We ran r2SCAN+DMFT at 600 K with J = 0.1 eV and no U on the anions on YTiO3 [Pnma] (j: 0.1, double counting: following, bands: r2scan, kelvin: 600, wavelength: 633) (remark: as a metal, which may be false) and found that its paramagnetic gap from the DMFT optics calculation is 0.0 eV, its DMFT-calculated reflectivity R at λ = 633 nm is 11 %, its absorption coefficient at a wavelength of 633 nm from dynamical mean-field theory is 4.7 per μm, its DMFT optical spectral weight below 0.5 eV relative to band theory is 13 %, its fraction of incident solar energy absorbed by the flat metal surface in DMFT is 89 % and its T_vis of a 10 nm metal film from DMFT is 90 %. Experimentally, YTiO3 (orthorhombic perovskite, Pnma) has a band gap of 1.0 eV (Mott gap). When NaI [Fm-3m] is calculated with DFT-PBEsol, the vL is 2.78 km/s, the transverse sound speed cT is 1.56 km/s and the Debye characteristic temperature is 159 K. Measurements on it find a longitudinal speed of sound of 2.731 km/s (NaCl structure, polycrystal, derived from elastic constants and density, VRH average), a transverse speed of sound of 1.518 km/s (NaCl structure, polycrystal, derived from elastic constants and density, VRH average) and a Debye temperature of 167.5 K (from elastic constants, limit at 0 K). We ran DFT-HSE06 on HfAl5 [Cmmm] (+2% axial strain in the [001] direction) (remark: without LO-TO splitting) and found that its top zone-centre optical mode is 316 cm-1. We ran r2SCAN+U on the (100) surface of KV(SO4)2 [C2/m] (ending in O over O) and found that its shift of the outer O atoms toward the vacuum, relative to the slab midplane is -0.04 Å. When Nb2Co3Ge [P6_3/mmc] is calculated with DFT-r2SCAN (remark: metallic, and in good metals electrons carry most of the heat), the K/G is 2.07, the longitudinal wave velocity is 6.06 km/s, the transverse sound velocity is 3.29 km/s, the mean acoustic wave velocity is 3.67 km/s, the Debye characteristic temperature is 457 K and the minimum phonon thermal conductivity is 1.2 W m⁻¹ K⁻¹. When RbSrNpBr6 [P-31c] is calculated with r2SCAN+rVV10, the dNN(Np–Br) is 2.90 Å, the dNN(Sr–Br) is 3.03 Å and the dNN(Rb–Br) is 3.39 Å. We ran DFT-r2SCAN on YbZnIn [P6_3/mmc] and found that its average volume per atom is 23 Å³/atom. We ran vdW-DF2 on Pd2MnSn [Fm-3m] and found that its Mn spin moment is 4.02 Bohr magnetons. Experiment gives Pd2MnSn (Fm-3m) an ordered moment of 4.23 μB (for Mn, magnetic and neutron diffraction study).